DFT results

[r2SCAN+DMFT at 600 K with a fixed double counting, paramagnetic] CoBi3 intermetallic (P-3), double counting: fixed, bands: r2scan, kelvin: 600: energy gap from paramagnetic DMFT = 0.0 eV, largest long-lived local moment along one axis in paramagnetic DMFT = 0.59 μ_B, maximum DMFT instantaneous local moment √⟨m_z²⟩ = 1.55 μ_B [experiment: CoBi3 (Pnma): band gap 0 eV (a metal, no gap)]
[r2SCAN meta-GGA] TiCr5 intermetallic (Cmmm): Ti 3d partial density of states at the Fermi level per eV per Ti atom = 1.09, Cr 3d partial density of states at the Fermi level per eV per Cr atom = 0.27
[r2SCAN+rVV10] C28H28CuN14 (P-1): conduction-band density-of-states effective mass = 11 mₑ, effective density of states in the conduction band at 300 K = 9.2e+20 cm⁻³, separation between the lowest conduction band and the next one of the same spin = 1.39 eV, energy of the opposite-spin conduction band minimum above the CBM = 1.41 eV, effective hole mass = 12 mₑ, hole density-of-states effective mass = 7.8 mₑ
[r2SCAN meta-GGA] scandium aluminum oxide (Sc3AlO6) (Cmc2_1) (remark: signs depend on the cell's orientation): r33 Pockels coefficient = 1.89 pm/V, r23 Pockels coefficient = -0.87 pm/V, r51 Pockels coefficient = -0.78 pm/V, r13 Pockels coefficient = -0.51 pm/V, r42 Pockels coefficient = -0.15 pm/V